Calculated properties

At the SCAN0 level, GaAlPAs [R3m] (-1% uniaxial strain along [0001]) shows an atomic volume of 21.1 Å³ per atom.
At the r²SCAN level, CaAg2ZnIn [Imm2] shows an unscreened plasma energy of the conduction electrons of 6.20 eV, a smallest principal Drude plasma energy ħω_p of 6.13 eV, a lowest plasmon frequency of 10.06 eV, a −ε1/ε2 at 633 nm of 1.3, a solar absorptance αs (opaque) of 25 % and a fraction of daylight transmitted by a 10-nm-thick film of 35 %.
At the r²SCAN level, ScCo4In [F-43m] shows a calculated bandgap of 0.00 eV.
At the r2SCAN+rVV10 level, claudetite (arsenic(III) oxide) shows an energy above the hull (EAH) of 0.0 meV atom⁻¹, an E_coh of 4.23 eV atom⁻¹ and a crystal density of 4.29 g cm⁻³. When it is measured, the cohesive energy is 4.1007 eV per atom (claudetite, 0 K) and the density is 4020 kg/m³ (monoclinic (claudetite II)).
According to GGA-PBEsol, Rb2CuAuCl2Br4 [I4/mmm] (remark: without LO-TO splitting) has a top zone-centre optical mode of 378 1/cm.
According to r2SCAN+D3(BJ)-ATM, lithium orthoniobate [I4/mmm] (+0.75% biaxial strain in the (110) plane) has an atomic volume of 8.9 Å³ per atom. In experiments on unstrained Li3NbO4 (C2/m), the volume is 9.48 Å³/atom (300 K, diffraction).
At the r²SCAN level, Ba2IrZn2 [C2/m] (remark: metallic, and in good metals electrons carry most of the heat) shows a B/G of 1.94, a longitudinal elastic wave velocity (vl) of 2.66 km s⁻¹, a transverse acoustic velocity of 1.47 km s⁻¹, an average elastic wave velocity vm of 1.64 km s⁻¹, a Debye characteristic temperature of 158 K and a minimum lattice contribution to the thermal conductivity of 0.33 W/m·K.
At the r²SCAN level, magnesium germanium nitride [Cm] (at 600 K) shows a median free path of the heat carriers of 56 nm, a median heat-carrier speed of 4.4 km s⁻¹ and a median τph (heat carriers) of 13 ps.
At the GGA-PBEsol level, SbGaBr6 [R-3] shows an atomic volume of 28.6 Å³ per atom.
At the r2SCAN+U level, TmVO3 [Pnma] (at 300 K) shows a κ_lat of 6.1 W/m·K, an isotopically pure lattice thermal conductivity of 6.1 W/m·K, a lattice contribution to the thermal conductivity with 100 nm grains of 3.9 W/m·K, a lattice component of thermal diffusivity of 2.1 mm²/s, a volumetric heat capacity at constant volume of 2.96 MJ/(m³ K) and a heat-capacity-weighted anharmonic phonon linewidth as a percentage of frequency of 2.0.
According to r2SCAN-L, Zr2Ti2BiSb [I4mm] has an atomic volume of 21.2 Å³ per atom.
At the r2SCAN with spin–orbit coupling level, Mo3Se4S2 [P3m1] (remark: The undoped crystal's own electrons and holes change the coefficient by 10 μV/K or more up to 10¹⁸ per cm³ at 600 K and up to 10¹⁹ at 900 K, and the second set's often at heavier doping and lower temperature too. Those values, of which some even have their sign reversed, hang on the gap, and on giving electrons and holes the same relaxation time. r2SCAN usually makes a gap too narrow. HSE06 gives these bands a gap of 0.83 eV) shows an intrinsic Seebeck coefficient at room temperature of -338 μV/K, an intrinsic Seebeck coefficient at 600 K of -172 μV/K and an intrinsic Seebeck coefficient at 900 K of -100 μV/K.
At the r2SCAN+U level, CaCrSi4O10 [P4/ncc] shows an electron effective mass m* of 0.68 mₑ.
At the r²SCAN level, LaNiRh2Ga4 [R-3m] shows a resistivity × MFP, worst axis of 28.7 ×10⁻¹⁶ Ω m².
According to r2SCAN+rVV10, (SF3)(BF4) [Pnma] has an electron DOS effective mass of 10 mₑ, an effective density of states for electrons at room temperature of 8.1e+20 per cm³, an energy of the next conduction band above the lowest one of 0.00 eV, a mh of 13 mₑ, a mdh* of 21 mₑ and a NV (300 K) of 2.4e+21 per cm³.
At the r²SCAN level, AgMgRhCl6 [P-31c] shows a minimum Rh–Cl interatomic distance of 2.36 Å, a minimum Mg–Cl interatomic distance of 2.49 Å and a minimum Ag–Cl interatomic distance of 2.74 Å.
At the r²SCAN level, ScCu3Al2 [P6_3/mmc] shows a B0 of 118 GPa.
According to r²SCAN, arsenopyrite-type FeAsTe has a formation energy from the elements of -0.12 eV atom⁻¹.
At the r2SCAN+rVV10 level, Zr2Br3Cl3 [P-62m] shows an unsigned quadrupole coupling constant (QCC) of Br of 82.4 MHz, a highest Br NQR frequency of 43.1 MHz, an EFG tensor eigenvalue Vzz for Cl of -3.74 ×10²¹ V/m², a ηQ(Cl) of 0.46, an unsigned quadrupole coupling constant (QCC) of Cl of 7.38 MHz and a highest Cl NQR frequency of 3.82 MHz.
According to r²SCAN, YPd4Sn3 [Pm] has a g(EF) of 0.37 per eV per atom.
At the r²SCAN level, K5NaF6 [C2/m] shows an electron effective mass m* of 0.56 mₑ.
According to Stillinger-Weber (force field), HgZn4Te5 [R3m] (-1.5% uniaxial strain along [1-100]) has a total energy per atom referenced to zero strain of 1.088 meV atom⁻¹ and a tension-positive uniaxial stress of -0.764 GPa.
At the GGA-PBEsol level, Gd3Ga5O12 garnet shows a G_VRH of 80.69 GPa, a Young's modulus (Voigt–Reuss–Hill average) of 208.5 GPa, an elastic stiffness c11 of 269.6 GPa, an elastic stiffness c12 of 115.6 GPa, an elastic stiffness c44 of 83.22 GPa and a max. atomic spin moment ms of 6.880 μ_B. As measured, it has a shear modulus of 88 GPa (garnet, single crystal, average from measured elastic constants, Brillouin scattering), a Young's modulus of 225 GPa (garnet, single crystal, average from measured elastic constants, Brillouin scattering), a C11 of 285.7 GPa (ultrasonic velocities), a C12 of 116.01 GPa (garnet, single crystal, 293 K) and a C44 of 90.4 GPa (garnet).
According to r2SCAN+U, Cu16In7HfO32 [C2] has an atomic volume of 10.3 Å³ per atom.